DFT results

## orthorhombic LaRhSn₂(010) in No. 63, terminated by Sn over La
r2SCAN meta-GGA results
work function Φ: 4.46 eV

## monoclinic CaPtH₃ in No. 15
r2SCAN meta-GGA results
energy offset between the first and second valence bands: 0.20 eV

## rhombohedral Cs₃NaCe₃Te₈ in No. 166
r2SCAN+rVV10 results
computed minimum vertical band gap in the presence of SOC: 0.39 eV

## tetragonal Sr₂MnSnO₆ in No. 123
HSE06 hybrid DFT results
maximum magnitude of the atomic-sphere moment μ(Mn): 2.59 Bohr magnetons

## monoclinic SrCaCrNbO₆ in No. 7
r2SCAN+U and HSE06 results
44 component of the elastic stiffness tensor in Voigt notation: 102 GPa
55 component of the elastic stiffness tensor in Voigt notation: 97.0 GPa
66 component of the elastic stiffness tensor in Voigt notation: 106 GPa
15 component of the elastic stiffness tensor in Voigt notation: -1.5 GPa
25 component of the elastic stiffness tensor in Voigt notation: -2.3 GPa
35 component of the elastic stiffness tensor in Voigt notation: 5.3 GPa

## tetragonal KNaLaNbO₅ in No. 129, point defect Zr_La
HSE06 hybrid DFT results
remark: further charges may be stable
charge-state transition level (+/0) referenced to the VBM: 4.46 eV
charge-state transition level (+/0) under the CBM: 0.61 eV
charge-state transition level (0/−) referenced to the VBM: 4.83 eV
charge-state transition level (0/−) under the CBM: 0.23 eV

## tetragonal ScZr₂Al in No. 123
r2SCAN meta-GGA results
G-modulus: 47.8 GPa
Young's modulus (Y): 122 GPa
Poisson's ratio (μ): 0.27
mass density: 5.03 g/cm3
bulk modulus: 89.0 GPa
AU: 0.41

## Ti3WC4 in P63/mmc
r2SCAN meta-GGA results
E_form: -0.80 eV atom⁻¹

## Ba3NbF10 in Cmcm
r2SCAN meta-GGA results
square root of the per-axis mean-square displacement (MSD) of Ba at 0 K: 0.038 Å
square root of the per-axis mean-square displacement (MSD) of Nb at 0 K: 0.034 Å
square root of the per-axis mean-square displacement (MSD) of F at 0 K: 0.065 Å

## AuPF6 in C2/c
DSH results
computed Eg: 7.59 eV

## orthorhombic TeO₂ in No. 43, ε_biax = +2% in the (001) plane
DFT (PBEsol) results
lowest optical-branch frequency at the BZ center (negative for an imaginary mode): 135.8 cm⁻¹
relative permittivity εr (electronic contribution, averaged over directions): 5.067
polarization-averaged long-wavelength refractive index: 2.251
observed: unstrained TeO2 (P41212): refractive index 2.35; unstrained TeO2 (alpha, tetragonal paratellurite, P41212): electronic permittivity 5.38 (single crystal, along c, 300 K, FT-IR reflectance)

## tetragonal Cs₂PbBr₂Cl₄ in No. 139
r2SCAN+rVV10 results
E_form: -1.56 eV atom⁻¹

## orthorhombic InGaPSb in No. 17
SCAN results
remark: doubtful: it includes the strain energy of another functional's geometry
E_form: -0.19 eV atom⁻¹

## hexagonal TiFe₆Ge₆ in No. 191
r2SCAN meta-GGA results
centroid of the Ti-projected phonon DOS: 184 cm⁻¹
centroid of the Fe-projected phonon DOS: 227 cm⁻¹
centroid of the Ge-projected phonon DOS: 169 cm⁻¹

## orthorhombic Y₂Pd(100) in No. 62, terminated by half a plane of Y over Y and Pd
r2SCAN meta-GGA results
work function Φ: 2.75 eV

## monoclinic Cu2GeS3 in Cc, interstitial Cu
HSE06 hybrid DFT results
remark: further charges may be stable
charge-state transition level (+/−) referenced to the VBM: 1.17 eV
charge-state transition level (+/−) under the CBM: 0.03 eV

## θ-CuAl2 in I4/mcm
r2SCAN meta-GGA results
width of the hyperbolic region: 0.00 eV
avg. Im ε_inter for λ from 800 to 2500 nm: 30

## tetragonal Sr₃In₂O₆ in No. 139, mobile electrons
HSE06+SOC results
highest power factor normalised by the relaxation time at 300 K: 2.7 ×10¹⁰ W/(m K² s)
highest power factor normalised by the relaxation time at 600 K: 7.8 ×10¹⁰ W/(m K² s)
highest power factor normalised by the relaxation time at 900 K: 13 ×10¹⁰ W/(m K² s)

## trigonal In₂GaNSb₂ in No. 156
r2SCAN+D3(BJ)+SOC results
density of states within about 0.2 eV of the Fermi energy: 0.161 states/eV per atom

## La2YTe3 in P-62m
r2SCAN meta-GGA results
maximum magnetic moment on an individual atom: 0.35 Bohr magnetons
volume magnetization μ0M: 0.16 T
Fermi-level spin polarization magnitude: 5 %
energetic preference for ferromagnetism over the lowest-lying alternative ordering: 17.2 meV per magnetic atom

## orthorhombic CaPt₂Au₁₀ in No. 69
r2SCAN meta-GGA results
Ca 3d PDOS at EF (states/eV/Ca atom): 0.11
Pt 5d PDOS at EF (states/eV/Pt atom): 0.36
Au 5d PDOS at EF (states/eV/Au atom): 0.079

## triclinic C₁₂H₁₆Br₂O₂ in No. 2
r2SCAN+rVV10 results
electron effective mass for density of states calculations: 6.1 m_0
CB effective density of states at 300 K: 3.8e+20 cm^-3
splitting between the lowest and second-lowest conduction bands: 0.21 eV
effective mass of holes: 9.9 m_0
hole DOS mass mdh: 8.8 m_0
300 K effective density of valence-band states NV: 6.6e+20 cm^-3

## monoclinic Tl₂HfSe₃ in No. 11, point defect Pb_Tl, Wyckoff 2e, x = 0.75, y = 0.25, z = 0.5
r2SCAN+rVV10 with HSE06 band edges results
charge-state transition level (+/0) referenced to the VBM: 1.01 eV
charge-state transition level (+/0) under the CBM: 0.01 eV

## orthorhombic La₄AgGeO in No. 63
r2SCAN meta-GGA results
Ge 4s orbital occupancy per atom: 1.4
centre of gravity of the occupied Ge 4s states with respect to the Fermi energy: -7.93 eV
Ge 4p orbital occupancy per atom: 3.1
centre of gravity of the occupied Ge 4p states with respect to the Fermi energy: -1.79 eV
O 2p orbital occupancy per atom: 4.7
centre of gravity of the occupied O 2p states with respect to the Fermi energy: -5.39 eV

## Tl7AuTi8W8O40F8 in Cm, no spin
r2SCANh results
mass density: 6.55 g/cm3

## melt-quenched amorphous (SiO₂)₀.₃₀₂(Al₂O₃)₀.₁₁₇(TeO₂)₀.₅₈₁
r2SCAN+rVV10 results
remark: a learned potential made the glass
κ_min (Cahill-Pohl, 300 K): 0.71 W/m-K
high-temperature k_min from the Cahill model: 0.75 W/m-K
vL: 3.79 km s⁻¹
shear wave velocity: 2.22 km s⁻¹

## zinc-blende BePo, temperature: 300
Boltzmann equation in PET-MAD, on a structure that the potential relaxed and DFT didn't results
off-diagonal share of the lattice thermal conductivity at 300 K in an MLIP-based BTE calculation: 0.35 %
relative contribution of four-phonon processes to the scattering of heat-carrying modes at 300 K, from the Boltzmann transport equation with a machine-learned potential: 18.6 %
Λ50 at 300 K (phonon BTE, MLIP): 165.4 nm
a-axis lattice thermal conductivity at 300 K (BTE, machine-learned potential): 51.40 W/m-K
κph,b (300 K, MLIP + BTE): 51.40 W/m-K
κph ∥ c (300 K, BTE, ML potential): 51.40 W/m-K

## La2Fe4Sb5 in Cm
r2SCAN meta-GGA results
La 5d PDOS at EF (states/eV/La atom): 0.35
La 4f PDOS at EF (states/eV/La atom): 0.083
Fe 3d PDOS at EF (states/eV/Fe atom): 0.67
Sb 5s PDOS at EF (states/eV/Sb atom): 0.023
Sb 5p PDOS at EF (states/eV/Sb atom): 0.19

## titanium monosilicide (110) with a silver(111) overlayer
r2SCAN+rVV10 results
work of separation (WoS): 2.00 J/m2
effective work of adhesion min(W_sep, 2γ_metal): 2.00 J/m2
wetting angle: 52 degrees
interfacial distance: 1.93 Å

## Fe4Ni15Ge in P4/mmm
r2SCAN meta-GGA results
volume: 10.9 Å³ per atom

## rhombohedral Hf₂TaSe₆ in No. 148, ε_biax = +0.8% in the (0001) plane
r2SCAN+D3(BJ) results
(0001) out-of-plane strain: -0.356 %

## melt-quenched amorphous (HfO₂)₀.₈₈₃(Al₂O₃)₀.₁₁₇
r2SCAN+rVV10 results
remark: a learned potential made the glass
ρ: 8.353 g/cm3
Young's modulus (Y): 150.412 GPa
average cation coordination: 6.019
mean nearest-neighbour bond distance: 2.061 Å
ΔEf: -3.619 eV atom⁻¹